Crystal, Symmetry, System, Theory, Result, measured
Rh₆IrPt, P4/mmm, -, r²SCAN, energy above hull 0.0 meV/atom; cohesive energy 5.71 eV/atom; states at Fermi level 1.16 per eV per atom; unenhanced Sommerfeld coefficient 21.92 mJ/(mol K²); density 14.94 g/cm³; formation energy with spin-orbit coupling -0.036 eV/atom, -
YMgGe, Pnma, -, r²SCAN, energy above hull 50 meV/atom; cohesive energy 3.94 eV/atom; states at Fermi level 0.45 per eV per atom; unenhanced Sommerfeld coefficient 3.18 mJ/(mol K²); density 4.67 g/cm³, -
TiVAs, P4/nmm, "(101) surface, 9.5 Å film", PBEsol+DMFT, electronic heat capacity coefficient γ 11.157 mJ/(mol K²), -
Sr2Bi2Ti2OF2, I4/mmm, -, r²SCAN, vibrational entropy (50 K) 35.1 J/(mol K); vibrational entropy (100 K) 102.6 J/(mol K); vibrational entropy (200 K) 214.2 J/(mol K); vibrational entropy (298 K) 293.4 J/(mol K); vibrational entropy (600 K) 442.8 J/(mol K); vibrational entropy (1000 K) 556.2 J/(mol K), -
Ho₂CoGe₂, C2/m, -, r²SCAN, energy above hull 7 meV/atom; states at Fermi level 0.57 per eV per atom; unenhanced Sommerfeld coefficient 6.70 mJ/(mol K²); density 9.17 g/cm³; net moment without 4f moments 0.00 μB per formula unit, -
Pt3Sb2, -, -, r²SCAN, volume change on forming from the elements -11.52 %; heat of formation -183.15 kJ/mol; energy above competing phases -17.50 kJ/mol; Young's modulus 73.800 GPa; bulk modulus 149.4 GPa; shear modulus 26.0 GPa, -
SrO, P63/mmc, started as P63/mmc, PET-OMAD-S (machine-learned potential), lowest optical phonon at the zone centre (negative if imaginary) 121.5 cm⁻¹; mean linear thermal expansion coefficient at 300 K 9.121 10⁻⁶/K; thermal expansion coefficient across the c axis at 300 K 7.099 10⁻⁶/K; thermal expansion coefficient along the c axis at 300 K 13.16 10⁻⁶/K; mean Grüneisen parameter at 300 K 1.085; heat capacity at constant pressure at 300 K 44.82 J/(mol K), "SrO (Fm-3m): heat capacity = 10.8 cal/(mol K) (298 K); SrO (cubic, Fm-3m): linear thermal expansion coefficient = 13.5 10⁻⁶/K (293 to 923 K); SrO (rock salt, Fm-3m): linear thermal expansion coefficient = 13.72 10⁻⁶/K (293 to 593 K, X-ray diffraction), linear thermal expansion coefficient = 14.2 10⁻⁶/K; SrO (rock-salt, Fm-3m): Grüneisen parameter = 1.68 (thermodynamic, from thermal expansion, compressibility and specific heat)"
B1 CaTe, -, -, LDA, mean linear thermal expansion coefficient at 300 K 14.57 10⁻⁶/K; mean Grüneisen parameter at 300 K 1.465; heat capacity at constant pressure at 300 K 49.00 J/(mol K); entropy at 298.15 K 78.68 J/(mol K), "standard entropy = 80.8 J/(mol K) (B1, 298.15 K)"
Ru₂CoAl₂, I4/mmm, -, PBEsol+DMFT, electronic heat capacity coefficient γ 58.15 mJ/(mol K²), -
TiPd8Sn2, C2/m, -, r²SCAN, energy above hull 70 meV/atom; cohesive energy 4.50 eV/atom; states at Fermi level 0.46 per eV per atom; unenhanced Sommerfeld coefficient 12.0 mJ/(mol K²); density 10.75 g/cm³; formation energy with spin-orbit coupling -0.492 eV/atom, -
Co₇NiSi₁₆, Fm-3m, -, r²SCAN, volume at 300 K 12.68 Å³/atom; density at 300 K 5.03 g/cm³; static bulk modulus 195 GPa; bulk modulus at 0 K 190 GPa; bulk modulus at 300 K 187 GPa; heat capacity at constant pressure at 300 K 516 J/(mol K), -
Hf₄SiTe₅, C2/m, -, r2SCAN+rVV10, energy above hull 74 meV/atom; cohesive energy 5.29 eV/atom; states at Fermi level 0.40 per eV per atom; unenhanced Sommerfeld coefficient 9.3 mJ/(mol K²); density 8.67 g/cm³; formation energy with spin-orbit coupling -0.874 eV/atom, -
monoclinic BaCO3, P21/m, -, PBEsol, lowest optical phonon at the zone centre (negative if imaginary) 63.43 cm⁻¹; mean linear thermal expansion coefficient at 300 K 16.13 10⁻⁶/K; mean Grüneisen parameter at 300 K 1.185; heat capacity at constant pressure at 300 K 85.25 J/(mol K); entropy at 298.15 K 114.75 J/(mol K), "BaCO3 (Pnma): linear thermal expansion coefficient = 23.2 10⁻⁶/K (powder, 298 to 1067 K, synchrotron X-ray diffraction), heat capacity = 85.35 J/(mol K) (298 K), standard entropy = 112.1 J/(mol K) (298 K)"
La5InGe2, I4/mcm, -, r²SCAN, energy above hull 21 meV/atom; cohesive energy 4.46 eV/atom; states at Fermi level 0.82 per eV per atom; unenhanced Sommerfeld coefficient 15.52 mJ/(mol K²); density 6.22 g/cm³, -
Ca₂Rh₃CuSb₄, P-4m2, -, r²SCAN, energy above hull 89 meV/atom; cohesive energy 4.10 eV/atom; states at Fermi level 0.48 per eV per atom; unenhanced Sommerfeld coefficient 11.4 mJ/(mol K²); density 7.29 g/cm³; formation energy with spin-orbit coupling -0.638 eV/atom, -
2H-VTe₂, -, -, PBEsol+DMFT, electronic heat capacity coefficient γ 21.213 mJ/(mol K²), -